{"compound": "AlB2-type TiB2", "space_group": "P6/mmm", "system": "electrons", "method": "r²SCAN + spin-orbit coupling", "remark": "The undoped crystal's own electrons and holes change the coefficient by 10 μV/K or more up to 10²¹ per cm³ at 300 K, up to 10²¹ at 600 K and up to 10²¹ at 900 K, and the second set's often at heavier doping and lower temperature too. Those values hang on the overlap, and on giving electrons and holes the same relaxation time. r2SCAN can close a real gap", "S (900 K, doping 1e+18 cm⁻³) [μV K⁻¹]": -46, "S (900 K, doping 1e+19 cm⁻³) [μV K⁻¹]": -46, "S (900 K, doping 1e+20 cm⁻³) [μV K⁻¹]": -46, "S (900 K, doping 1e+21 cm⁻³) [μV K⁻¹]": -46}
{"compound": "tetragonal CrF4Sr", "space_group": "I4/mcm, #140", "lab value": "CrF4Sr (I-4c2): density 4.07 g/cm³ (X-ray density, X-ray diffraction)", "method": "r²SCAN+U", "modulus of rigidity (G) [GPa]": 29.8, "Young's modulus of elasticity [GPa]": 78.5, "Poisson ratio (ν)": 0.32, "density [g/cm³]": 4.07, "modulus of hydrostatic compression [GPa]": 71.2, "universal anisotropy": 0.15}
{"compound": "tetragonal CuGaHg2S4", "space_group": "I-4, #82", "system": "Si_Ga, Δμ at the growth limit of lowest defect ΔHf", "method": "r²SCAN with HSE06 band edges", "E_form at the VBM (q = +1) [eV]": -0.62, "E_form at the VBM (q = 0) [eV]": 0.36}
{"compound": "cubic Al3Cu9Sn", "space_group": "P-43m, #215", "method": "r2SCAN", "density [g/cm³]": 7.59, "decomposition energy (negative if stable) [meV per atom]": 55, "atomization energy per atom [eV per atom]": 3.90, "DOS(EF) [per eV per atom]": 0.18}
{"compound": "GeSe1.25S0.75", "space_group": "Fdd2, #43", "system": "random-alloy phase", "method": "r²SCAN+rVV10", "average first-neighbour Ge–Se interatomic distance [Å]": 2.36, "average first-neighbour Ge–S interatomic distance [Å]": 2.23}
{"compound": "hexagonal AsNa3", "space_group": "P63cm, #185", "method": "r2SCAN", "avg. Bader vol. (Na) [Å3]": 11.6, "avg. Bader vol. (As) [Å3]": 63.8}
{"compound": "tetragonal Hf3O8Si", "space_group": "I-42m, #121", "system": "Va_O, 8i site at (0.2, 0.2, 0.42)", "method": "DD-RSH-CAM", "ε(0/+2) − Ev [eV]": 4.89, "Ec − ε(0/+2) [eV]": 2.63, "ε(-1/0) − Ev [eV]": 6.35, "Ec − ε(-1/0) [eV]": 1.16, "ε(-2/-1) − Ev [eV]": 6.74, "Ec − ε(-2/-1) [eV]": 0.78}
{"compound": "rhombohedral PSi", "space_group": "R-3m, #166", "lab value": "PSi (Cmc21): band gap 1.71 eV", "method": "HSE06+D3(BJ)", "computed energy band gap [eV]": 0.57}
{"compound": "trigonal BLuO3", "space_group": "P31, #144", "lab value": "BLuO3 (phase not stated): density 6.9 g/cm³", "method": "r2SCAN", "density [g/cm³]": 7.51, "decomposition energy (negative if stable) [meV per atom]": 88, "atomization energy per atom [eV per atom]": 7.05}
{"compound": "tetragonal Pt2RhSn", "space_group": "P4/mmm, #123", "system": "+2.4% axial strain along [110] at fixed cross-section", "method": "HSE06", "lowest zone-centre optic mode frequency (negative when imaginary) [1/cm]": 101.0}
{"compound": "cubic GaO6RuSr2", "space_group": "Fm-3m, #225", "method": "r2SCAN", "magnetic moment per atom [μB/atom]": 0.00}
{"compound": "rhombohedral Ba2LaO6Sb", "space_group": "R-3, #148", "method": "PBEsol", "atomic volume [Å3/atom]": 15.9}